crystal; space group; theory; r2SCAN Sommerfeld coefficient [mJ/(mol K²)]; expt.
tetragonal PdBi₂; -; r2SCAN with the coupling to phonons; 6.81; Sommerfeld coefficient 7.56 mJ/(mol K²) (β, single crystal, specific heat)
titanium nitride (TiN); P6₃/mmc; r2SCAN with the coupling to phonons; 2.98; TiN (Fm-3m): Sommerfeld coefficient 2.5 mJ/(mol K²) (low-temperature specific heat)
Mo2C; Pbcn; r2SCAN with the coupling to phonons; 6.49; Sommerfeld coefficient 6.81 mJ/(mol K²) (α-Mo2C, orthorhombic, carbon ordered)
palladium ditelluride (PdTe₂); Pa3̄; r2SCAN with the coupling to phonons; 7.59; PdTe2 (P-3m1): Sommerfeld coefficient 6 mJ/(mol K²) (from 0.4 to 3 K, from the normal state's heat capacity, on a single crystal)
rocksalt scandium monosulfide; Fm3̄m; r2SCAN with the coupling to phonons; 4.56; Sommerfeld coefficient 5.16 mJ/(mol K²) (below 9 K, from the specific heat, on a polycrystal)
scandium monocarbide (ScC); Pnma; r2SCAN with the coupling to phonons; 1.75; ScC (Fm-3m): Sommerfeld coefficient 6 mJ/(mol K²) (low-temperature specific heat)
L12 lanthanum tristannide; -; r2SCAN with the coupling to phonons; 12.91; Sommerfeld coefficient 11.68 mJ/(mol K²)
211 MAX phase Ti₂AlC; -; r2SCAN with the coupling to phonons; 3.30; Sommerfeld coefficient 4.6 mJ/(mol K²) (MAX phase, low-temperature heat capacity)
C54-titanium disilicide; -; r2SCAN with the coupling to phonons; 3.27; Sommerfeld coefficient 3.36 mJ/(mol K²) (from 1.6 to 22 K, from the heat capacity, on a single crystal)
SrPd₂P₂; I4/mmm; r2SCAN with the coupling to phonons; 6.39; Sommerfeld coefficient 6.15 mJ/(mol K²) (by low-temperature heat capacity, on a single crystal)
Ni2TaAl; Fm-3m; r2SCAN with the coupling to phonons; 8.74; Sommerfeld coefficient 10.008 mJ/(mol K²) (Heusler)
C16 Zr₂Ni; I4/mcm; r2SCAN with the coupling to phonons; 12.89; Sommerfeld coefficient 18 mJ/(mol K²) (at a low temperature, by calorimetry)
cubic tantalum carbide; -; r2SCAN with the coupling to phonons; 2.76; Sommerfeld coefficient 3.2 mJ/(mol K²) (nearly stoichiometric, composition closest to 1:1)
YB₂C₂; P4/mbm; r2SCAN with the coupling to phonons; 3.16; Sommerfeld coefficient 3.15 mJ/(mol K²) (below 1.6 K, by heat capacity, on a textured polycrystal)
ditungsten boride (W₂B); I4/m; r2SCAN with the coupling to phonons; 6.24; W2B (I4/mcm): Sommerfeld coefficient 5.19 mJ/(mol K²)